| Crystal | Symmetry | experiment | Method | V/N [Å^3/atom] |
|---|---|---|---|---|
| Sc2Mo3O12 | Pbcn | - | r2SCAN | 18.2 |
| Cu2Ag2Al | I4/mmm | - | r2SCAN+SOC | 14.3 |
| NaCl-type ytterbium(II) telluride | - | volume 32.31 Å³/atom (diffraction) | PBE+D3 | 29.5 |
| monoclinic magnesium difluoride (MgF2) | P2/m | MgF2 (P42/mnm): volume 10.73 Å³/atom (diffraction) | PBEsol | 12.1 |